Simulation summary

At the PET-OMAD-S (machine-learned potential) level, IrCu [P4/nmm] shows a lowest ω_opt(Γ) (< 0 if imaginary) of 118.7 cm⁻¹, an α_V/3 (300 K) of 7.911 10⁻⁶/K, a Grüneisen γ(300 K) of 1.828, a heat capacity at constant pressure (300 K) of 47.94 J/(mol K) and an entropy (298.15 K) of 65.82 J/(mol K). At the PBEsol level, HfTeH2 [R3m] shows a lowest ω_opt(Γ) (< 0 if imaginary) of 138.5 cm⁻¹, an α_V/3 (300 K) of 7.848 10⁻⁶/K, a linear thermal expansivity normal to the c-axis at 300 K of 7.718 10⁻⁶/K, a linear expansion coefficient α_∥c at 300 K of 8.109 10⁻⁶/K, a Grüneisen γ(300 K) of 1.249 and a heat capacity at constant pressure (300 K) of 61.08 J/(mol K). At the r2SCAN level, HfMnAl2 [P4/mmm] shows a distance to the convex hull of 83 meV/atom, an E_coh of 4.56 eV per atom, a density of states at the Fermi level of 0.37 per eV per atom, a bare electronic specific heat coefficient γ of 3.48 mJ/(mol K²), a calculated density of 7.17 g cm⁻³ and an E_form (SOC) of -0.365 eV per atom. According to PBEsol, TiGa3N4 [Pm-3m] has an α_V/3 (300 K) of 11.60 10⁻⁶/K, a Grüneisen γ(300 K) of 2.234, a heat capacity at constant pressure (300 K) of 166.56 J/(mol K) and an entropy (298.15 K) of 161.44 J/(mol K). At the r2SCAN, harmonic level, LaY2H6 [I4/mmm] shows a first phonon band gap edge ratio from r2SCAN (upper/lower, 1 when there is no gap) of 4.16, a r2SCAN ZPE of 128.3 meV/atom and a r2SCAN vibrational entropy at 298 K of 123.3 J/(mol K). According to PBEsol, TaW [P4/nmm] has a lowest ω_opt(Γ) (< 0 if imaginary) of 122.0 cm⁻¹, an α_V/3 (300 K) of 5.259 10⁻⁶/K, a Grüneisen γ(300 K) of 1.696, a heat capacity at constant pressure (300 K) of 48.92 J/(mol K) and an entropy (298.15 K) of 69.30 J/(mol K). At the r2SCAN level, Zr6SnSb [Amm2] shows a distance to the convex hull of 55 meV/atom, an E_coh of 5.44 eV per atom, a density of states at the Fermi level of 0.67 per eV per atom, a bare electronic specific heat coefficient γ of 12.64 mJ/(mol K²), a calculated density of 7.35 g cm⁻³ and an E_form (SOC) of -0.444 eV per atom. At the r2SCAN level, Ta7W [R-3m] shows a distance to the convex hull of 17 meV/atom, an E_coh of 7.98 eV per atom, a density of states at the Fermi level of 1.12 per eV per atom, a bare electronic specific heat coefficient γ of 21.20 mJ/(mol K²), a calculated density of 16.98 g cm⁻³ and an E_form (SOC) of -0.019 eV per atom. According to r2SCAN, CaNi2As2 [I4/mmm] has a distance to the convex hull of 0.0 meV/atom, an E_coh of 4.15 eV per atom, a density of states at the Fermi level of 0.46 per eV per atom, a bare electronic specific heat coefficient γ of 5.45 mJ/(mol K²) and a calculated density of 6.25 g cm⁻³. As measured, CaNi2As2 (I4/mmm) has a Sommerfeld coefficient of 9.3 mJ/(mol K²) (from 2 to 10 K, from the heat capacity, on a single crystal). At the r2SCAN level, Hf3Ag5 [P4/mmm] shows a distance to the convex hull of 79 meV/atom, an E_coh of 4.18 eV per atom, a density of states at the Fermi level of 0.60 per eV per atom, a bare electronic specific heat coefficient γ of 11.36 mJ/(mol K²), a calculated density of 11.72 g cm⁻³ and an E_form (SOC) of -0.003 eV per atom. At the PBEsol+DMFT level, Ti4VGa5 [P4/mmm] shows a Sommerfeld coefficient of 21.45 mJ/(mol K²). According to r2SCAN, MoNi14Ga [P4/mmm] has a distance to the convex hull of 39 meV/atom, an E_coh of 4.65 eV per atom, a density of states at the Fermi level of 1.05 per eV per atom, a bare electronic specific heat coefficient γ of 39.5 mJ/(mol K²) and a calculated density of 9.38 g cm⁻³. According to r2SCAN, Sc3Rh2In [P4/mmm] has a distance to the convex hull of 20 meV/atom, an E_coh of 5.11 eV per atom, a density of states at the Fermi level of 0.44 per eV per atom, a bare electronic specific heat coefficient γ of 6.18 mJ/(mol K²) and a calculated density of 6.77 g cm⁻³. According to r2SCAN+rVV10, Cs3Tb2Br9 [R-3c] has a lattice vibrational entropy at 50 K of 185 J/(mol K), a lattice vibrational entropy at 100 K of 368 J/(mol K), a lattice vibrational entropy at 200 K of 591 J/(mol K), a lattice vibrational entropy at 298 K of 725 J/(mol K), a lattice vibrational entropy at 600 K of 967 J/(mol K) and a lattice vibrational entropy at 1000 K of 1145 J/(mol K). At the PET-MAD, harmonic, at constant volume, on a structure that the potential relaxed and DFT didn't level, Ga3Se4 [Pnnm] shows a MLIP harmonic C_V(298 K) of 164.5 J/(mol K). According to r2SCAN, Hf2Ru5GaSi2 [P4/mbm] has a distance to the convex hull of 0.0 meV/atom, an E_coh of 6.39 eV per atom, a density of states at the Fermi level of 0.30 per eV per atom, a bare electronic specific heat coefficient γ of 7.0 mJ/(mol K²), a calculated density of 11.08 g cm⁻³ and an E_form (SOC) of -0.755 eV per atom. According to r2SCAN+rVV10, MnSn3Te4 [Cmmm] has a distance to the convex hull of 37 meV/atom, an E_coh of 3.30 eV per atom, a density of states at the Fermi level of 0.005 per eV per atom, a bare electronic specific heat coefficient γ of 0.104 mJ/(mol K²), a calculated density of 6.41 g cm⁻³ and an E_form (SOC) of -0.305 eV per atom. According to r2SCAN, Mg2NbRh2 [Cmmm] has a distance to the convex hull of 95 meV/atom, an E_coh of 4.56 eV per atom, a density of states at the Fermi level of 0.59 per eV per atom, a bare electronic specific heat coefficient γ of 6.90 mJ/(mol K²) and a calculated density of 6.58 g cm⁻³. At the PBEsol+DMFT level, ZrCrGe [I4/mmm] (remark: not the ground state) shows a Sommerfeld coefficient of 9.711 mJ/(mol K²). According to r2SCAN, Ti3Ge2 [P4/mbm] has a distance to the convex hull of 45 meV/atom, an E_coh of 5.06 eV per atom, a density of states at the Fermi level of 0.66 per eV per atom, a bare electronic specific heat coefficient γ of 7.80 mJ/(mol K²) and a calculated density of 6.00 g cm⁻³. According to r2SCAN, Ba3V2O3S4 [P6_3] has an equilibrium volume at 300 K of 22.71 Å^3/atom, a density at 300 K of 4.21 g cm⁻³, a static-lattice bulk modulus of 49 GPa, a volumetric elastic modulus at 0 K of 48 GPa, a volumetric elastic modulus at 300 K of 46 GPa and a Cp at 300 K of 264 J/(mol K). In the lab, it shows a volume of 22.12 Å³/atom (293 K, diffraction). At the r2SCAN level, Sc8CN3S3 [R-3m] shows a distance to the convex hull of 39 meV/atom, an E_coh of 6.04 eV per atom, a density of states at the Fermi level of 0.38 per eV per atom, a bare electronic specific heat coefficient γ of 13.3 mJ/(mol K²) and a calculated density of 3.75 g cm⁻³. At the PBEsol+DMFT level, Ni2Ge [P63/mmc] shows a Sommerfeld coefficient of 5.529 mJ/(mol K²). At the PBEsol+DMFT level, CoZn [P4/mmm] shows a Sommerfeld coefficient of 19.842 mJ/(mol K²). At the r2SCAN level, SrAl2TeO6 [C2/c] shows a lattice vibrational entropy at 50 K of 13 J/(mol K), a lattice vibrational entropy at 100 K of 47 J/(mol K), a lattice vibrational entropy at 200 K of 121 J/(mol K), a lattice vibrational entropy at 298 K of 186 J/(mol K), a lattice vibrational entropy at 600 K of 331 J/(mol K) and a lattice vibrational entropy at 1000 K of 450 J/(mol K). At the PET-OMAD-S (machine-learned potential) level, Hf3SiO8 [P-43m] shows a lowest ω_opt(Γ) (< 0 if imaginary) of 99.77 cm⁻¹, an α_V/3 (300 K) of 5.911 10⁻⁶/K, a Grüneisen γ(300 K) of 1.507, a heat capacity at constant pressure (300 K) of 215.2 J/(mol K) and an entropy (298.15 K) of 202.3 J/(mol K). According to r2SCAN, harmonic, at constant volume, B4C [Cm] has a C_v (r2SCAN, harmonic, T = 298 K) of 51.0 J/(mol K). Measurements on B4C (R-3m) find a heat capacity of 52.5 J/(mol K) (ceramic, hot pressed). According to r2SCAN, Ba4GdPd3O12 [C2/m] has a distance to the convex hull of 4 meV/atom, an E_coh of 4.94 eV per atom, a density of states at the Fermi level of 0.41 per eV per atom, a bare electronic specific heat coefficient γ of 19.4 mJ/(mol K²) and a calculated density of 6.78 g cm⁻³. According to PET-OMat, harmonic, at constant volume, on a structure that the potential relaxed and DFT didn't, Zn2InCrS5 [P3m1] has a MLIP harmonic C_V(298 K) of 204.3 J/(mol K). At the r2SCAN level, SrCoRhP2 [I-4m2] shows a distance to the convex hull of 42 meV/atom, an E_coh of 4.68 eV per atom, a density of states at the Fermi level of 0.41 per eV per atom, a bare electronic specific heat coefficient γ of 4.85 mJ/(mol K²) and a calculated density of 5.83 g cm⁻³. According to r2SCAN, LaNi3GaB [P6/mmm] has a distance to the convex hull of 11 meV/atom, an E_coh of 4.98 eV per atom, a density of states at the Fermi level of 0.62 per eV per atom, a bare electronic specific heat coefficient γ of 8.76 mJ/(mol K²) and a calculated density of 8.02 g cm⁻³. At the r2SCAN level, CaMg2In4 [I4/mmm] shows a distance to the convex hull of 65 meV/atom, an E_coh of 2.42 eV per atom, a density of states at the Fermi level of 0.42 per eV per atom, a bare electronic specific heat coefficient γ of 7.00 mJ/(mol K²) and a calculated density of 5.22 g cm⁻³.